Values from experiment

## C14H20MnN2O10 (P-1, Z = 1, 295 K, diffraction)
Measured results
unit cell volume: 440.5 Å³

## CeAuGe (P63mc, 6 atoms per cell, 15 K, neutron powder diffraction)
Measured results
unit cell volume: 135.1 Å³

## C20H17F5N2O2 (P1, Z = 1, 293 K, diffraction)
Measured results
unit cell volume: 484.9 Å³

## La2Zr2O7 (Fd-3m, 88 atoms per cell, powder XRD at ambient conditions)
Measured results
unit cell volume: 1258 Å³

## Mn2Au5 (C2/m, Z = 2, diffraction)
Measured results
unit cell volume: 233.3 Å³

## TlSb (Pm-3m, 2 atoms per cell, diffraction)
Measured results
unit cell volume: 57.51 Å³

## K3Fe2F7 (Sr3Ti2O7 type, I4/mmm, Z = 2)
Measured results
unit cell volume: 360.8 Å³

## Tl2CrO4 (Pnma, Z = 4, diffraction)
Measured results
unit cell volume: 501.7 Å³